## AgTaS3 (space group Cmcm)
DFT (r2SCAN) results
molar heat capacity at constant volume at 50 K: 31.5 J/(mol K)
molar heat capacity at constant volume at 100 K: 63.0 J/(mol K)
molar heat capacity at constant volume at 200 K: 99.5 J/(mol K)
molar heat capacity at constant volume at 298 K: 112.0 J/(mol K)
molar heat capacity at constant volume at 600 K: 121.5 J/(mol K)
molar heat capacity at constant volume at 1000 K: 123.5 J/(mol K)

## AgZn2AlO4 (space group I-42m)
DFT (r2SCAN) results
phonon entropy S_ph(50 K): 21.6 J/(mol K)
phonon entropy S_ph(100 K): 58.4 J/(mol K)
phonon entropy S_ph(200 K): 127.2 J/(mol K)
phonon entropy S_ph(298 K): 183.2 J/(mol K)
phonon entropy S_ph(600 K): 303.2 J/(mol K)
phonon entropy S_ph(1000 K): 400.8 J/(mol K)

## thenardite (Na2SO4) (space group Fddd)
DFT (r2SCAN) results
molar heat capacity at constant volume at 50 K: 25.9 J/(mol K)
molar heat capacity at constant volume at 100 K: 64.4 J/(mol K)
molar heat capacity at constant volume at 200 K: 101.5 J/(mol K)
molar heat capacity at constant volume at 298 K: 122.5 J/(mol K)
molar heat capacity at constant volume at 600 K: 153.3 J/(mol K)
molar heat capacity at constant volume at 1000 K: 165.9 J/(mol K)
experiment: heat capacity = 128.2 J/(mol K) (298 K)

## CoSi (space group Pnma)
PBEsol+DMFT results
coefficient of the T-linear term in the electronic heat capacity: 4.628 mJ/(mol K²)
experiment: CoSi (P213): Sommerfeld coefficient = 1 mJ/(mol K²) (at a low temperature, from the heat capacity, on a single crystal)

## NbCo (space group Pnma)
DFT (r2SCAN) results
convex hull distance ΔE_hull: 70 meV/atom
E_coh: 5.64 eV atom⁻¹
density of states at the Fermi level: 0.44 per eV per atom
bare electronic specific heat coefficient γ: 2.08 mJ/(mol K²)
ρ: 8.79 g cm⁻³

## CaSO3 (space group P21/c)
DFT (r2SCAN) results
molar heat capacity at constant volume at 50 K: 13.0 J/(mol K)
molar heat capacity at constant volume at 100 K: 41.0 J/(mol K)
molar heat capacity at constant volume at 200 K: 72.0 J/(mol K)
molar heat capacity at constant volume at 298 K: 89.0 J/(mol K)
molar heat capacity at constant volume at 600 K: 111.5 J/(mol K)
molar heat capacity at constant volume at 1000 K: 119.5 J/(mol K)
experiment: CaSO3 (phase not stated): heat capacity = 91.7 J/(mol K) (298 K)

## Ba8MgAg2 (space group Cm)
DFT (r2SCAN) results
convex hull distance ΔE_hull: 59 meV/atom
E_coh: 2.21 eV atom⁻¹
density of states at the Fermi level: 0.85 per eV per atom
bare electronic specific heat coefficient γ: 22.1 mJ/(mol K²)
ρ: 4.13 g cm⁻³

## YCuZn4 (space group Pmma)
DFT (r2SCAN) results
convex hull distance ΔE_hull: 65 meV/atom
E_coh: 2.60 eV atom⁻¹
density of states at the Fermi level: 0.40 per eV per atom
bare electronic specific heat coefficient γ: 5.64 mJ/(mol K²)
ρ: 6.96 g cm⁻³

## Zr6PtBi2 (space group P-62m)
DFT (r2SCAN) results
convex hull distance ΔE_hull: 0.0 meV/atom
E_coh: 5.54 eV atom⁻¹
density of states at the Fermi level: 0.63 per eV per atom
bare electronic specific heat coefficient γ: 13.41 mJ/(mol K²)
ρ: 9.40 g cm⁻³
E_form (SOC): -0.588 eV atom⁻¹

## VAu2 (space group C2/m)
PBEsol+DMFT results
coefficient of the T-linear term in the electronic heat capacity: 17.085 mJ/(mol K²)

## AgTlTe (space group Pnma)
DFT-PBEsol results
lowest optical-branch frequency at the BZ center (negative for an imaginary mode): 24.43 cm-1
average linear CTE at 300 K: 22.52 ×10⁻⁶ K⁻¹
Grüneisen parameter at 300 K: 2.014
C_P(T = 300 K): 76.98 J/(mol K)
S at 298.15 K: 170.46 J/(mol K)
experiment: standard entropy = 169 J/(mol K) (the lower of two values that differ by 6%, at 298 K, by electromotive force measurements)

## Th6TcPb2 (space group P-62m)
DFT (r2SCAN) results
convex hull distance ΔE_hull: 16 meV/atom
E_coh: 5.59 eV atom⁻¹
density of states at the Fermi level: 0.94 per eV per atom
bare electronic specific heat coefficient γ: 20.07 mJ/(mol K²)
ρ: 11.79 g cm⁻³
E_form (SOC): -0.332 eV atom⁻¹

## W2O5 (space group Cmmm)
r2SCAN+U results
density of states at the Fermi level: 0.12 per eV per atom
bare electronic specific heat coefficient γ: 1.89 mJ/(mol K²)
ρ: 7.94 g cm⁻³
N(E_F) with SOC: 0.12 per eV per atom

## MgCd4Te5 (space group I-4), element: Te
r2SCAN+rVV10, harmonic, at constant volume results
C_V(298 K) from r2SCAN harmonic phonons: 241 J/(mol K)

## Ti6N5 (space group C2/m)
DFT (r2SCAN) results
convex hull distance ΔE_hull: 0.0 meV/atom
E_coh: 6.59 eV atom⁻¹
density of states at the Fermi level: 0.45 per eV per atom
bare electronic specific heat coefficient γ: 11.6 mJ/(mol K²)
ρ: 5.23 g cm⁻³

## Zr2RuPdSb2 (space group I-42d)
DFT (r2SCAN) results
molar heat capacity at constant volume at 50 K: 39.0 J/(mol K)
molar heat capacity at constant volume at 100 K: 96.6 J/(mol K)
molar heat capacity at constant volume at 200 K: 133.2 J/(mol K)
molar heat capacity at constant volume at 298 K: 141.6 J/(mol K)
molar heat capacity at constant volume at 600 K: 147.6 J/(mol K)
molar heat capacity at constant volume at 1000 K: 148.8 J/(mol K)

## Cr2GaC (space group R3m)
PBEsol+DMFT results
coefficient of the T-linear term in the electronic heat capacity: 7.864 mJ/(mol K²)
experiment: Cr2GaC (Cr2AlC type, P63/mmc): Sommerfeld coefficient = 20.248 mJ/(mol K²) (specific heat)

## Ta4Nb5Ru (space group P4/mmm)
DFT (r2SCAN) results
convex hull distance ΔE_hull: 60 meV/atom
E_coh: 7.12 eV atom⁻¹
density of states at the Fermi level: 1.02 per eV per atom
bare electronic specific heat coefficient γ: 24.0 mJ/(mol K²)
ρ: 12.21 g cm⁻³
E_form (SOC): -0.090 eV atom⁻¹

## Zr8Zn (space group I4/mmm)
DFT (r2SCAN) results
convex hull distance ΔE_hull: 72 meV/atom
E_coh: 5.22 eV atom⁻¹
density of states at the Fermi level: 1.07 per eV per atom
bare electronic specific heat coefficient γ: 22.77 mJ/(mol K²)
ρ: 6.61 g cm⁻³

## Ni3Sb (space group Pm-3m)
PBEsol+DMFT results
coefficient of the T-linear term in the electronic heat capacity: 15.256 mJ/(mol K²)

## defect chalcopyrite HgAl2Te4
PET-OMAD-S (machine-learned potential) results
lowest optical-branch frequency at the BZ center (negative for an imaginary mode): 40.37 cm-1
average linear CTE at 300 K: 6.756 ×10⁻⁶ K⁻¹
Grüneisen parameter at 300 K: 0.469
C_P(T = 300 K): 165.41 J/(mol K)
S at 298.15 K: 295.89 J/(mol K)

## Y3Ru2Cu (space group P4/mmm)
r2SCAN, harmonic, at constant volume results
C_V(298 K) from r2SCAN harmonic phonons: 144.6 J/(mol K)

## TaMoIr2 (space group Cmmm)
PET-OMAD-S (machine-learned potential) results
lowest optical-branch frequency at the BZ center (negative for an imaginary mode): 103.4 cm-1
average linear CTE at 300 K: 6.880 ×10⁻⁶ K⁻¹
Grüneisen parameter at 300 K: 2.370
C_P(T = 300 K): 97.08 J/(mol K)
S at 298.15 K: 143.04 J/(mol K)

## SrRhV2O8 (space group P-3m1)
DFT (r2SCAN) results
convex hull distance ΔE_hull: 92 meV/atom
E_coh: 5.54 eV atom⁻¹
density of states at the Fermi level: 0.36 per eV per atom
bare electronic specific heat coefficient γ: 10.1 mJ/(mol K²)
ρ: 3.98 g cm⁻³

## Pd8Sn2As (space group P4/mmm)
DFT (r2SCAN) results
convex hull distance ΔE_hull: 0.0 meV/atom
E_coh: 4.33 eV atom⁻¹
density of states at the Fermi level: 0.41 per eV per atom
bare electronic specific heat coefficient γ: 10.7 mJ/(mol K²)
ρ: 10.89 g cm⁻³
E_form (SOC): -0.486 eV atom⁻¹

## Sc5P4S (space group I4/m)
DFT (r2SCAN) results
convex hull distance ΔE_hull: 0.0 meV/atom
E_coh: 5.49 eV atom⁻¹
density of states at the Fermi level: 0.19 per eV per atom
bare electronic specific heat coefficient γ: 4.5 mJ/(mol K²)
ρ: 3.40 g cm⁻³

## LaAgSi (space group Immm)
DFT (r2SCAN) results
convex hull distance ΔE_hull: 24 meV/atom
E_coh: 4.42 eV atom⁻¹
density of states at the Fermi level: 0.20 per eV per atom
bare electronic specific heat coefficient γ: 1.41 mJ/(mol K²)
ρ: 6.44 g cm⁻³

## LiSr4Rh3H12 (space group Im-3m)
DFT (r2SCAN) results
convex hull distance ΔE_hull: 19 meV/atom
E_coh: 3.27 eV atom⁻¹
density of states at the Fermi level: 0.22 per eV per atom
bare electronic specific heat coefficient γ: 10.4 mJ/(mol K²)
ρ: 5.15 g cm⁻³

## B2 NdTl
DFT (r2SCAN) results
phonon entropy S_ph(50 K): 27.4 J/(mol K)
phonon entropy S_ph(100 K): 55.4 J/(mol K)
phonon entropy S_ph(200 K): 88.2 J/(mol K)
phonon entropy S_ph(298 K): 107.6 J/(mol K)
phonon entropy S_ph(600 K): 142.4 J/(mol K)
phonon entropy S_ph(1000 K): 167.8 J/(mol K)

## Sr2BiIn3O8 (space group R3m)
DFT (r2SCAN) results
molar heat capacity at constant volume at 50 K: 63 J/(mol K)
molar heat capacity at constant volume at 100 K: 141 J/(mol K)
molar heat capacity at constant volume at 200 K: 245 J/(mol K)
molar heat capacity at constant volume at 298 K: 293 J/(mol K)
molar heat capacity at constant volume at 600 K: 333 J/(mol K)
molar heat capacity at constant volume at 1000 K: 343 J/(mol K)

## amorphous Ge39Te33Se28
r2SCAN+rVV10 results
remark: a learned potential made the glass
vibrational entropy at 300 K: 5.20 k_B per atom
phonon zero-point energy: 23.9 meV/atom

## Ag3CmF7 (space group Cm)
DFT (r2SCAN) results
convex hull distance ΔE_hull: 80 meV/atom
E_coh: 3.95 eV atom⁻¹
density of states at the Fermi level: 0.52 per eV per atom
bare electronic specific heat coefficient γ: 1.48 ×10⁻⁴ k_B/K per atom
ρ: 6.71 g cm⁻³
net magnetic moment: 6 μB per formula unit